Simulation summary

Within r2SCAN, cubic perovskite barium manganite is found to have a theoretical density of 6.73 g/cm³, a formation energy with respect to competing phases of 149 meV/atom and a cohesive energy E_c of 5.23 eV per atom. In the lab, BaMnO3 (β, hexagonal, P63/mmc) shows a density of 6.07 g/cm³ (pycnometry).

Within PET-OMat-S (machine-learned potential), hafnium germanate (HfGeO4) (Cmmm, No. 65) is found to have a lowest zone-center optical phonon frequency (negative if imaginary) of 113.9 1/cm.

Within PBEsol on HSE06 bands with spin–orbit coupling, ordered In0.5Al0.5P (P3m1, No. 156) is found to have an orientation-averaged electron mobility at 300 K of 158.8 cm2/V·s, an electron mobility (⊥ c, 300 K) of 158.6 cm2/V·s, a μ_e,∥c (300 K) of 159.1 cm2/V·s, a mean μ_e in the strained plane at 300 K of 158.6 cm2/V·s, an out-of-plane electron mobility at 300 K under in-plane strain of 159.1 cm2/V·s and an orientation-averaged mobility of holes at 300 K of 147.1 cm2/V·s. When In0.5Al0.5P (alloy, F-43m) is measured, the electron mobility is 400 cm²/(V s) (1e+17 carriers per cm³, 300 K, n-type, Se-doped).

In2Ga4O9 (P-3c1, No. 165) was studied in r2SCAN, where its theoretical density equals 6.80 g/cm³, its formation energy with respect to competing phases equals 51 meV/atom and its cohesive energy E_c equals 4.74 eV per atom.

Within PBEsol with the coupling to phonons, Li2HgIn (Fm-3m, No. 225) is found to have a Sommerfeld constant γ of 4.52 mJ/(mol K²).

Within HSEsol, SmAgTe2 (P-3m1, No. 164) (remark: 4f levels left out) is found to have a calculated band-gap energy of 0.87 eV.

Within PBE+D3(BJ), a free-standing 2D crystal of Sn2PtS2Se4 (Cm, No. 8) (1 layer) is found to have an energy of cleavage of 0.39 J/m2.

Ta5WC3 (P31m, No. 157) was studied in PBE, where its ΔE_f equals -0.52 eV per atom.

CaZn2P2 (P-3m1, No. 164) (+1% biaxial strain in the (0001) plane) was studied in PBEsol (remark: doubtful), where its static relative permittivity equals 19.4.

Within EAM (force field), MgAl7 (P-6m2, No. 187) is found to have a bulk modulus of 84 GPa.

Within PBEsol, FeAs2 (Pnnm) (-1.5% uniaxial strain along [100]) (remark: without LO-TO splitting) is found to have a highest optical phonon frequency at Γ of 350 1/cm.

Within PBEsol, ordered In0.25Al0.75P0.5As0.5 (P-4m2, No. 115) is found to have a m_e* of 0.35 m_e.

Within PBEsol, rock-salt scandium antimonide (Fm-3m, No. 225) is found to have an electronic density of states near the Fermi level (within about 0.2 eV) of 0.183 states/eV per atom, an average v_F of 6.912 10⁵ m/s, an orientationally averaged unscreened plasma frequency of 3.076 eV and an orientation-averaged ρλ product of 36.56 10⁻¹⁶ Ω m².

Within r2SCAN, LuAuAl (Pnma) is found to have a cell volume per atom of 19.7 Å3/atom.

LiCdInF6 (P-31c, No. 163) was studied in r2SCAN, where its theoretical density equals 4.93 g/cm³, its formation energy with respect to competing phases equals 90 meV/atom and its cohesive energy E_c equals 3.85 eV per atom.

HfTaC2 (P4/mmm) was studied in PBEsol, where its theoretical density equals 13.83 g/cm³, its avg. NN distance r_NN equals 2.253 Å, its mean interatomic distance between tantalum and its 6 nearest neighbouring atoms equals 2.258 Å and its mean interatomic distance between hafnium and its 6 nearest neighbouring atoms equals 2.258 Å. Measurements on Ta0.5Hf0.5C (alloy, rock salt, Fm-3m) find a density of 13.6 g/cm³ (X-ray diffraction).

Within r2SCAN, Li3Cu2In5O10 (P2/m, No. 10) is found to have a net magnetization of 0.00 Bohr magnetons per atom.

TmMn6GaGe5 (I-4m2, No. 119) was studied in r2SCAN (remark: 4f moments left out), where its largest atomic magnetic moment equals 3.71 μ_B, its saturation magnetisation μ_0M_s equals 0.00 T, its absolute value of the spin polarization at E_F equals 0.0 % and its ferromagnetic stabilization energy relative to the lowest competing magnetic order equals -26 meV per magnetic atom.

hexagonal-diamond germanium was studied in r2SCAN, where its cell volume per atom equals 22.9 Å3/atom. Measurements on Ge (Fd-3m) find a volume of 22.63 Å³/atom (diffraction).

Within r2SCAN, CsKNiP2 (Cmcm, No. 63) is found to have a theoretical density of 3.67 g/cm³, a formation energy with respect to competing phases of -17 meV/atom and a cohesive energy E_c of 3.20 eV per atom.

AcCu2Si2 (I4/mmm, No. 139) was studied in r2SCAN+rVV10, where its cell volume per atom equals 18.0 Å3/atom.

RaAu (Cmcm, No. 63) was studied in PBEsol with the coupling to phonons, where its Sommerfeld constant γ equals 3.73 mJ/(mol K²).

fcc gold was studied in PBEsol, where its a-axis length equals 4.082 Å, its theoretical density equals 19.24 g/cm³, its avg. NN distance r_NN equals 2.886 Å and its mean interatomic distance between gold and its 12 nearest neighbouring atoms equals 2.886 Å. In experiments on Au (Fm-3m), a = 4.07 Å (face-centered cubic, 293 K, printed as angstrom, possibly old kX scale) and the density is 19.3 g/cm³ (fc cubic, 293 K).

CsReC2 (Fd-3m, No. 227) was studied in PBE, where its cell volume per atom equals 21.5 Å3/atom.